Crystal, Space group, Case, Theory, Result, experiment
ThSe, P4/nmm, at: M, "r²SCAN+rVV10, harmonic, at constant volume", harmonic heat capacity C_V at 298 K (r2SCAN) 48.0 J/(mol K), -
LuNiCd5, Cmcm, -, "PBEsol, quasi-harmonic to first order, at constant pressure, with the electrons' part, if any", isobaric heat capacity C_p at 300 K (PBEsol) 178.5 J/(mol K), -
B3 ZnO, -, pressure: 6 GPa, DFT-PBE, directionally averaged linear coefficient of thermal expansion (CTE) at 300 K 2.344 ×10⁻⁶ K⁻¹; average Grüneisen parameter at 300 K 0.392; C_p at 300 K 39.96 J/(mol K); S(298.15 K) 45.32 J/(mol K), "ZnO (P63mc) at ambient pressure: linear thermal expansion coefficient = 3 10⁻⁶/K (ceramic, 298 K, 0.5% porosity), Grüneisen parameter = 0.66 (298 K); ZnO (wurtzite, P63mc) at ambient pressure: standard entropy = 43.9 J/(mol K); ZnO (zincite, P63mc) at ambient pressure: heat capacity = 40.25 J/(mol K) (298 K)"
ZrAl2, Fd-3m, -, "PET-MAD corrected by r²SCAN, by thermodynamic integration", melting point 2083 K; heat of fusion by a potential corrected by DFT 107.4 kJ/mol; volume change on melting (DFT-corrected potential) 9.9 %, ZrAl2 (P63/mmc): melting point = 1645 °C
InVF6, Imma, -, "harmonic phonons (r²SCAN+U, with PBE+U's Born charges)", "ratio of upper to lower edge of the lowest phonon band gap (r2SCAN+U, 1 if no gap) 1; vibrational zero-point energy at the r2SCAN+U level 52.2 meV per atom; vibrational entropy at 298 K (r2SCAN+U) 198.4 J/(mol K); phonon heat capacity at 298 K in the harmonic approximation (r2SCAN+U) 167.2 J/(mol K)", -
LiBr, F-43m, -, DFT-PBEsol, directionally averaged linear coefficient of thermal expansion (CTE) at 300 K 18.63 ×10⁻⁶ K⁻¹; average Grüneisen parameter at 300 K 0.762; C_p at 300 K 45.96 J/(mol K); S(298.15 K) 71.68 J/(mol K), "LiBr (Fm-3m): linear thermal expansion coefficient = 48.9 10⁻⁶/K (295 K, compiled room-temperature measurements), heat capacity = 49.8 J/(mol K) (298 K), standard entropy = 74.27 J/(mol K) (298.15 K); LiBr (NaCl structure, Fm-3m): Grüneisen parameter = 1.88 (298 K, thermodynamic)"
Rb2PdP2, Cmcm, element: Rb, "r²SCAN+rVV10, harmonic", "upper edge divided by lower edge of the lowest-frequency gap in the r2SCAN phonon spectrum (set to 1 without a gap) 1.44; r2SCAN-calculated energy of zero-point motion 28.1 meV per atom; S_vib(298 K, r2SCAN) 202.0 J/(mol K); rubidium phonon band centre ω_av (r2SCAN) 73 cm^-1; rubidium mean force constant ⟨F⟩ calculated with r2SCAN 30 N/m; RMS displacement of Rb along one axis at 0 K (r2SCAN) 0.0554 Å", -
SrBi2O6, P-31m, -, DFT-PBEsol, min. optical phonon freq. at Γ (imag. as negative) 81.68 cm^-1; directionally averaged linear coefficient of thermal expansion (CTE) at 300 K 6.967 ×10⁻⁶ K⁻¹; average Grüneisen parameter at 300 K 0.705; C_p at 300 K 183.06 J/(mol K); S(298.15 K) 218.97 J/(mol K), -